P63/mmc WSe2(0001) on P-3m1 SrMg2Sb2(0001)
functional: r²SCAN+rVV10 with HSE06 band edges
valence band step from SrMg$_2$Sb$_2$ to WSe$_2$: -0.836 eV
conduction band step from SrMg$_2$Sb$_2$ to WSe$_2$: -0.715 eV

L12 Fe$_3$Ga
functional: r²SCAN
imaginary part of the interband dielectric function at 3 eV: 14
imaginary part of the interband dielectric function at 5 eV: 6.6

MgCdZn$_3$Se$_5$ [Imm2]
functional: GGA-PBEsol
polycrystalline transverse sound velocity: 2.079 km s⁻¹
elastic-constant Debye temperature T$_D$: 240.2 K

RbPb2F7 [Cmmm]
functional: HSE06
computed band gap including spin-orbit coupling: 0.00 eV

YHfSb [P4/nmm]
functional: r²SCAN+rVV10
distance between nearest hafnium atoms: 3.02 Å
nearest-neighbour Hf–Sb distance: 3.02 Å
nearest-neighbour Y–Sb distance: 3.10 Å

Ti4Mo3Ni [Pmmm]
functional: r²SCAN
mean Bader charge on titanium atoms: 1.13 e
mean Bader charge on molybdenum atoms: -1.08 e
mean Bader charge on nickel atoms: -1.29 e

CdIn$_4$As$_4$S [R3m], holes in the valence band
functional: r²SCAN + spin-orbit coupling
remark: The undoped crystal's own electrons and holes change the coefficient by 10 μV/K or more up to 10¹⁸ per cm³ at 300 K, up to 10¹⁹ at 600 K and up to 10²⁰ at 900 K, and the second set's often at heavier doping and lower temperature too. Those values, of which some even have their sign reversed, hang on the gap, and on giving electrons and holes the same relaxation time. r2SCAN usually makes a gap too narrow. HSE06 gives these bands a gap of 0.39 eV
maximum PF/τ at 300 K: 2.7 ×10¹⁰ W/(m K² s)
maximum PF/τ at 600 K: 9.0 ×10¹⁰ W/(m K² s)
maximum PF/τ at 900 K: 19 ×10¹⁰ W/(m K² s)

K4WO5 [I4], -1% biaxial strain in the (110) plane
functional: HSE06
computed band-gap energy: 4.81 eV

Cu2ZnSn0.625Ge0.375S4 [Pmn21], random alloy
functional: HSE06
computed band gap including spin-orbit coupling: 1.41 eV
computed band gap bowing parameter: 0.11 eV

Np$_2$BrCl$_5$ [Pm]
functional: r²SCAN+U
mean Bader charge on neptunium atoms: 2.11 e
mean Bader charge on bromine atoms: -0.65 e
mean Bader charge on chlorine atoms: -0.71 e

Bi$_2$FeAlO$_6$ [R3]
functional: HSE06
computed band-gap energy: 3.39 eV

Cu$_2$ZnSiSe$_4$ [I-4], CB electrons
functional: HSE06 + spin-orbit coupling
absolute Seebeck coefficient S(T = 900 K) at doping level N = 1e+18 cm⁻³: -418 uV/K
absolute Seebeck coefficient S(T = 900 K) at doping level N = 1e+19 cm⁻³: -233 uV/K
absolute Seebeck coefficient S(T = 900 K) at doping level N = 1e+20 cm⁻³: -123 uV/K

AcAsO3 [P21/m]
functional: r²SCAN
m$_e$*: 1.40 m₀

SrRuO4Cl [P-1]
functional: HSE06
maximum absolute local magnetic moment on Ru (atomic-sphere integration): 0.38 μB
maximum absolute local magnetic moment on O (atomic-sphere integration): 0.15 μB

CaCuMgVSe$_4$ [Cmc2$_1$]
functional: r²SCAN
formation enthalpy: -1.20 eV atom⁻¹

Re$_2$SSe$_3$ [P-1]
functional: HSE06+D3(BJ)
computed maximum bandgap in the neighbourhood of the Fermi energy: 1.623 eV
computed E$_{gap}$ (HOMO-LUMO): 1.623 eV

RbAlP$_2$S$_7$ [C2]
functional: r²SCAN+rVV10
energy above the hull (EAH): 0.0 meV/atom
cohesive energy per atom: 3.79 eV atom⁻¹
theoretical density: 2.53 g/cc

Ba$_2$Ni$_2$Zn [Immm]
functional: r²SCAN
spectral width of the hyperbolic regime: 0.00 eV
mean imaginary part of the interband dielectric function from 800 to 2500 nm: 24

CaSiAs$_2$ [I-42d]
functional: r²SCAN
ab-plane effective electron mass: 0.53 m₀
electron m* (∥ c): 0.52 m₀

D03-ordered Fe$_3$Al
functional: TASK
density of electronic states g(E) within roughly 0.4 eV on either side of the Fermi level: 0.694 states/eV per atom
spin polarization near E$_F$: -57.91 %
highest spin magnetic moment among all atomic sites: 2.752 μB
observed: ordered moment 2.14 μB (ordered bcc, for Fe, Fe site with eight Fe neighbours)

CuGaTeSe [Cc]
functional: r²SCAN+rVV10 shifted to the HSE06 gap
RI (589 nm, ⊥ bc plane): 3.55
refractive index at 589 nm for light polarized along b: 3.60
c-axis refractive index at 589 nm: 3.72

In$_2$S$_3$ [R-3c], manganese-on-indium substitution, under the most favorable growth conditions for the defect
functional: r²SCAN with HSE06 band edges
formation energy in the -1 charge state with the Fermi level at the valence band maximum: 1.84 eV

La3Fe2N3P2 [I4/mmm], (100) surface, 3.8 Å film
functional: r²SCAN
average nearest-neighbor distance: 2.093 Å
geometric slab thickness excluding atomic radii: 3.419 Å
closest atom–atom distance: 1.739 Å

YCuZn$_3$ [Cmcm]
functional: r²SCAN
imaginary part of the interband dielectric function at 3 eV: 6.7
imaginary part of the interband dielectric function at 5 eV: 6.7

CuTiF$_6$ [I4/mmm]
functional: r²SCAN shifted to the HSE06 gap
direct absorption onset at α = 1 μm⁻¹: 4.42 eV
computed absorption threshold measured from the band-gap energy: 0.22 eV
direct absorption onset at α = 10 μm⁻¹: 4.75 eV
absorption coefficient at 589 nm from direct transitions: 0.00 per μm
theoretical maximum power conversion efficiency of a 0.5 μm thick solar cell from direct absorption: 0.0 %

La$_3$Al$_5$O$_{12}$ garnet
functional: r²SCAN
incompressibility: 172 GPa

Sc$_2$Zr$_4$GeSe$_{12}$ [C2/m]
functional: r²SCAN
weighted surface energy of the Wulff shape: 0.18 J/m²
area fraction of the dominant facet family in the Wulff shape: 72 %
degree of flatness of the equilibrium particle shape: 5.3
elongation of the Wulff shape: 1.12
equilibrium crystal shape (ECS) sphericity Ψ: 0.58
energy of formation for a particle 5 nanometres in size: -1.448 eV atom⁻¹

La$_3$Rh$_3$Sn [Cmcm]
functional: r²SCAN
V/N: 23.6 Å^3/atom

C$_6$H$_5$I$_2$N [P2$_1$2$_1$2$_1$], (010) biaxial strain, ε = +2%
functional: r²SCAN+D3(BJ)-ATM
V/N: 14.8 Å^3/atom
observed: unstrained C6H5I2N (P212121): volume 14.58 Å³/atom (200 K, diffraction)

W$_2$Pt$_4$Ni$_3$ [C2/m], uniaxially strained by +2.4% along [100]
functional: r²SCAN
maximum first-shell bond length around platinum: 2.814 Å
strain averaged over the two transverse directions: -0.788 %

C$_9$H$_9$BrCuN$_5$ [P-1]
functional: r²SCAN+rVV10
energy above the hull (EAH): 279 meV/atom
cohesive energy per atom: 4.77 eV atom⁻¹
theoretical density: 2.10 g/cc

SrFeSn$_3$ [I4mm]
functional: r²SCAN
DOS(E$_F$): 0.58 per eV per atom